Hg2SnGeAs4 (I-42m) by SevenNet-0 (machine-learned potential) => lowest optical phonon at the zone centre (negative if imaginary) 23.92 cm⁻¹
Rb2LiTaSe4 (No. 70) by r2SCAN+rVV10 => field gradient Vzz (Se) 1.32 ×10²¹ V/m², field gradient's asymmetry (Se) 0.65
Ti2NbIr (No. 131) by r2SCAN meta-GGA => field gradient Vzz (Ti) 4.50 ×10²¹ V/m², field gradient's asymmetry (Ti) 0.01, quadrupole coupling size (Ti) 26.9 MHz, highest NQR line (Ti) 5.76 MHz, field gradient Vzz (Nb) 15.1 ×10²¹ V/m², field gradient's asymmetry (Nb) 0.00
Al2RuCu (No. 225), at the lattice parameters of Ti2RuCu by DFT-LDA => lowest optical phonon at the zone centre (negative if imaginary) 122.5 cm⁻¹
Cs3CaIn2Br9 (P-3m1) by r2SCAN+rVV10 => mean Bader charge (Cs) 0.88 e, mean Bader charge (Ca) 1.54 e, mean Bader charge (In) 1.14 e, mean Bader charge (Br) -0.72 e
Ba4Bi3SbO12 (No. 12) by r2SCAN meta-GGA => electron effective mass 0.48 electron masses
Sc2PtSn2 (No. 12) by r2SCAN meta-GGA => permittivity at 633 nm (ε1) 4.1, permittivity at 633 nm (ε2) 19
Y2PdSi3 (No. 69) by r2SCAN meta-GGA => mean interband ε2 from 800 to 2500 nm 17
NaKSeS (P3m1) by GGA-PBEsol (remark: doubtful: the cell is unstable against strain in DFT) => elastic constant C11 36.38 GPa, elastic constant C12 30.49 GPa, elastic constant C13 -0.90 GPa, elastic constant C33 57.29 GPa
ScMg4Ag5 (No. 123) by r2SCAN meta-GGA => volume 18 Å³ per atom
CsCrUO6 (P21/c) by HSE06 hybrid DFT => calculated band gap 3.5 eV
LaScIn2 (No. 225) by r2SCAN meta-GGA => electrons per atom (filled shells, La 5d) 2.5, band centre from the Fermi level (filled shells, La 5d) -2.26 eV, electrons per atom (filled shells, La 4f) 0.2, band centre from the Fermi level (filled shells, La 4f) -1.02 eV, electrons per atom (filled shells, Sc 3d) 1.6, band centre from the Fermi level (filled shells, Sc 3d) -1.23 eV
Eu5Ru2O12 (No. 12), 600 K by r2SCAN meta-GGA => frequency below which heat is carried in 100 nm grains (50%) 72 cm-1, frequency below which heat is carried in 100 nm grains (90%) 289 cm-1
DyPd2Ge (No. 62) by r2SCAN meta-GGA => mean Bader charge (Dy) 1.67 e, mean Bader charge (Pd) -0.76 e, mean Bader charge (Ge) -0.16 e
wurtzite InAs, Pd_In defect, 25% Pd substitution by SCAN => calculated gap between filled and empty levels 0.000 eV
La5Sn2Bi2 (No. 64) by r2SCAN+rVV10 => states at the Fermi level 0.68 per eV per atom
AgCrF4 (No. 14) by r2SCAN+U => hole mass (at 10° from [101]) 2.0 m_e, hole mass (along b) 4.4 m_e, hole mass (at 17° from [10−1]) 6.7 m_e
AlB2-type CrB2 (No. 191), -1.5% (0001) biaxial strain by DFT-LDA => density of states within about 0.2 eV of the Fermi level 0.822 states/eV per atom, mean Fermi velocity 2.981 10⁵ m/s, spin polarisation near the Fermi level 32.33 %, largest spin moment on one atom 0.266 μB, energy relative to the unstrained cell 6.473 meV/atom, mean in-plane stress, positive in tension -8.534 GPa; vs experiment: unstrained CrB2 (hexagonal C32 (AlB2-type), P6/mmm): ordered moment = 0.5 μB (single crystal, for Cr, neutron scattering)
Heusler TmAu2In (No. 225) by r2SCAN meta-GGA => reflectance (450 nm) 58 %, reflectance (550 nm) 79 %, reflectance (633 nm) 82 %, reflectance (650 nm) 83 %
Sr3SbBO3 (No. 194), Be_B defect by r2SCAN with HSE06 band edges (remark: further charges may be stable) => zero phonon line (electron capture at charge 0) 2.29 eV, relaxation energy (electron capture at charge 0) 0.36 eV, mean phonon energy (electron capture at charge 0) 36 meV, lower bound on the Huang Rhys factor (electron capture at charge 0) 10.0, classical barrier to nonradiative capture (electron capture at charge 0) 2.56 eV, emission peak if radiative (electron capture at charge 0) 1.93 eV
AuRuTe4 (P2/m), (001) surface, ending in Te over Au and, on the other side, ending in Te over Ru by r2SCAN+rVV10 => mean surface energy 0.75 J/m², mean tensile surface stress averaged over directions 0.3 N/m
Ca3ZnAl3Ge2 (No. 189) by r2SCAN meta-GGA => phonon-limited resistivity at 300 K 57 μΩ cm
La2Pt2Cu (Immm) by r2SCAN meta-GGA => nearest neighbours (Pt–Cu) 2.67 Å, nearest neighbours (La–Pt) 3.01 Å
KNiInF6 (P-31c) by r2SCAN+U => field gradient Vzz (F) -6.88 ×10²¹ V/m², field gradient's asymmetry (F) 0.84
ordered Hg0.25Cd0.75Te (No. 215), n-type carriers by HSE06+SOC => Seebeck coefficient at 900 K (doping 1e+18 per cm³) -316 μV/K, Seebeck coefficient at 900 K (doping 1e+19 per cm³) -149 μV/K
Ba2Ca(BO3)2 (No. 12), n-type carriers by r2SCAN+SOC => highest power factor over relaxation time (300 K) 4.0 ×10¹⁰ W/(m K² s), highest power factor over relaxation time (600 K) 11 ×10¹⁰ W/(m K² s), highest power factor over relaxation time (900 K) 19 ×10¹⁰ W/(m K² s)
Bi3(Se2O5)(SeO3)3F (P21) by r2SCAN meta-GGA => gap slope with pressure -43.9 meV/GPa, calculated gap slope with log volume 1.33 eV, calculated least direct gap slope with log volume 1.07 eV, hydrostatic bulk modulus 30.2 GPa
ordered Mg0.75Zn0.25O (No. 156), +1.5% (0001) biaxial strain by GGA-PBEsol (remark: without LO-TO splitting) => highest zone-center phonon 626 cm⁻¹
wurtzite MgSe (P63mc), +1.5% uniaxial strain along [1-100] by ωB97X => volume 27 Å³ per atom
BiAuSeS (No. 160) by HSE06 hybrid DFT => calculated least direct gap 2.14 eV, calculated band gap with spin-orbit coupling 0.71 eV, calculated least direct gap with spin-orbit coupling 1.38 eV
Sn3Y on amorphous ZrO2 by r2SCAN with HSE06 band edges (remark: a learned potential made the glass; doubtful) => hole barrier 4.151 eV
CsYInSe3 (No. 11) by r2SCAN+rVV10 => volume 33 Å³ per atom